First-principles data

Ni3In (P63/mmc, no. 194), +3% biaxial strain in the (0001) plane by PBEsol → strain component in the direction normal to (0001) -2.231 %
CsCl-type HfRu, -1.5% uniaxial strain along [111] by LAK → cell volume per atom 17 Å³/atom; vs experiment: unstrained HfRu (Pm-3m): volume 16.90 Å³/atom (diffraction)
Sr11Zn4In9 (Cmmm, no. 65) by r2SCAN → Sr 4d PDOS at E_F (states/eV/Sr atom) 0.47, Zn 3d PDOS at E_F (states/eV/Zn atom) 0.006, In 5s PDOS at E_F (states/eV/In atom) 0.029, In 5p PDOS at E_F (states/eV/In atom) 0.49
Pt6InGe (P4/mmm) by SevenNet-0 (machine-learned potential) → bulk modulus B 220 GPa
ordered Na1.5Li0.5PbO3 (C2/m, no. 12) by r2SCAN shifted to the HSE06 gap → energy at which direct absorption first reaches 1 per micrometre 3.09 eV, calculated energy difference ΔE (absorption onset minus band gap) 0.36 eV, energy at which direct absorption first reaches 10 per micrometre 3.54 eV, direct optical absorption coefficient α at λ = 589 nm 0.00 per μm, ideal solar conversion efficiency of a 0.5 micron thick PV cell without phonon-assisted absorption 3.6 %
Sn4SbSe7 (Cm, no. 8) by r2SCAN+rVV10 → DOS at E_F with SOC 0.29 per eV per atom
Cu6Zn3As4S12 (R3, no. 146), Zn-on-As antisite defect (Zn_As), site 9b at 0.16 0.12 1.0, in the growth that favours it most by r2SCAN with HSE06 band edges → defect formation enthalpy with the Fermi energy at midgap 0.46 eV
sodium bromite (P21/c, no. 14) by r2SCAN → E_hull 331 meV/atom, atomization energy per atom 2.61 eV atom⁻¹, ρ_calc 3.31 g cm⁻³
KHg2F5 (Immm, no. 71) by HSE06+BSE → exciton binding energy (lowest direct state) 0.882 eV, n(589 nm) with excitonic effects 1.868
interface between Au(111) and C-terminated W2C(110) by r2SCAN+rVV10 → work of interfacial separation per unit area 2.18 J/m^2, work of adhesion (lesser of the work of separation and twice the metal surface energy) 2.18 J/m^2, equilibrium contact angle 39 °, metal–substrate distance 2.15 Å
Li2Tl2STe3 (C2) by PBEsol → hole conductivity effective mass (directional harmonic mean) 0.214 m_e, Voigt–Reuss–Hill shear modulus 10.39 GPa, VRH-averaged elastic modulus E 27.56 GPa, ν_VRH 0.327, longitudinal sound speed in the polycrystalline material 2.658 km s⁻¹
silicon, Ge–vacancy complex (Ge_Si–V_Si) by HSE06 (remark: another spin is within 0.1 eV) → total magnetisation (charge state 0) 0 μB, total magnetisation (charge state -1) 3 μB
Fm-3m Cu(100) on Fm-3m Rh(100) by r2SCAN+rVV10 → interface separation energy 3.95 J/m^2, shortest interfacial contact distance 2.38 Å, CPD -0.62 eV
silver orthoborate (R-3c, no. 167) by DD-r2SCANH with spin-orbit coupling → calculated energy band gap 2.8 eV
KDyS2 (R-3m), P on S's site by r2SCAN+rVV10 with HSE06 band edges (remark: 4f levels left out) → (0/-1) defect level above the top of the valence band 1.28 eV, (0/-1) defect level below the bottom of the conduction band 1.93 eV
Cu3Mo2O8(OH)2 (P-1, no. 2) by r2SCAN → RMS atomic displacement (Cu, a axis, 298 K) 0.101 Å, rms displacement of Cu along the b axis at 298 K 0.095 Å, √⟨u_c²⟩ of Cu at 298 K 0.096 Å, RMS atomic displacement (Mo, a axis, 298 K) 0.087 Å, rms displacement of Mo along the b axis at 298 K 0.091 Å, √⟨u_c²⟩ of Mo at 298 K 0.085 Å